Simulation summary

Cu2TiTe3 [P2_1/m, No. 11]
functional: rVV10
volume: 24.9 Å³ per atom
experiment: Cu2TiTe3 (C2/m): volume 22.98 Å³/atom (diffraction)

ReIr [P-6m2]
functional: r2SCAN
bulk modulus: 398 GPa

ordered Ba1.5Sr3.5In2 [C2/m, No. 12]
functional: r2SCAN
spin polarisation at Fermi level: -81 %

La3In4Al2 [C2/m, No. 12]
functional: r2SCAN
elastic constant (C11): 115 GPa
elastic constant (C12): 35.7 GPa
elastic constant (C13): 20.0 GPa
elastic constant (C22): 131 GPa
elastic constant (C23): 38.3 GPa
elastic constant (C33): 120 GPa

Na3Mg2SbS6 [C2/m, No. 12]
functional: HSE06
theoretical least direct gap: 2.12 eV
theoretical band gap with spin-orbit coupling: 2.01 eV
theoretical least direct gap with spin-orbit coupling: 2.12 eV

NiSbO4 [Imma]
functional: r2SCAN+U
magnetisation: 0.16 T

SrCa2Te3 [Immm, No. 71], p-type conduction
functional: HSE06 + spin-orbit coupling
highest power factor over relaxation time (300 K): 5.3 ×10¹⁰ W/(m K² s)
highest power factor over relaxation time (600 K): 14 ×10¹⁰ W/(m K² s)
highest power factor over relaxation time (900 K): 23 ×10¹⁰ W/(m K² s)

Na3SbO3 [I-43m, No. 217]
functional: r2SCAN
rms displacement along one axis at 0 K (Na): 0.063 Å
rms displacement along one axis at 0 K (Sb): 0.037 Å
rms displacement along one axis at 0 K (O): 0.062 Å

InGaTeO6 [P4_2nm, No. 102], temperature: 300
functional: Boltzmann equation in PET-MAD, on a structure that the potential relaxed and DFT didn't
mean lattice thermal conductivity at 300 K by the Boltzmann equation in a learned potential: 12.99 W/(m K)
lattice thermal conductivity in its best direction at 300 K by the Boltzmann equation in a learned potential: 13.01 W/(m K)
lattice thermal conductivity in its worst direction at 300 K by the Boltzmann equation in a learned potential: 12.94 W/(m K)
ratio of the best direction's lattice thermal conductivity to the worst's at 300 K by the Boltzmann equation in a learned potential: 1.01
mean lattice thermal conductivity with one isotope of each element at 300 K by the Boltzmann equation in a learned potential: 13.10 W/(m K)
mean width of the phonons, as a share of their frequency, at 300 K by the Boltzmann equation in a learned potential: 1.36 %

Ca2Fe2O5 [Pnma, No. 62]
functional: B3LYP
remark: in its own antiferromagnetic order
net magnetic moment: 0.00 μB per atom

BaGa2GeSe6 [P1, No. 1], 600 K
functional: r2SCAN+rVV10
lattice thermal conductivity within one 100 nm grain (a): 0.43 W/(m K)
lattice thermal conductivity within one 100 nm grain (b): 0.44 W/(m K)
lattice thermal conductivity within one 100 nm grain (c): 0.42 W/(m K)

Cs6H2Br3Cl [C2/m, No. 12]
functional: r2SCAN+rVV10
hole mass (at 7° from a): 11 m_e
hole mass (along b): 15 m_e
hole mass (at 7° from the normal to the ab plane): 44 m_e

ordered Bi2Te0.5S2.5 [C2/m, No. 12]
functional: r2SCAN+rVV10
electrons per atom (filled shells, Bi 6s): 1.9
band centre from the valence band top (filled shells, Bi 6s): -10.15 eV
electrons per atom (filled shells, Bi 6p): 2.2
electrons per atom (filled shells, Te 5s): 1.8
band centre from the valence band top (filled shells, Te 5s): -10.82 eV
electrons per atom (filled shells, Te 5p): 4.4

Mn2FeTaO6 [R3, No. 146]
functional: r2SCAN+U
remark: without LO-TO splitting
highest zone-center phonon frequency: 780 cm⁻¹

Al0.5Ga0.5As/AlAs0.75P0.25 on GaAs(001)
functional: HSE06 + spin-orbit coupling
electron barrier from the first layer into the second: -0.395 eV
hole barrier from the first layer into the second: 0.379 eV
theoretical first layer's gap: 1.96 eV
theoretical second layer's gap: 1.94 eV

SnH2F4 [Cc, No. 9]
functional: r2SCAN+rVV10
hole density of states mass: 6.7 m_e
effective density of valence states at 300 K: 4.3e+20 per cm³
distance to the next valence band: 0.30 eV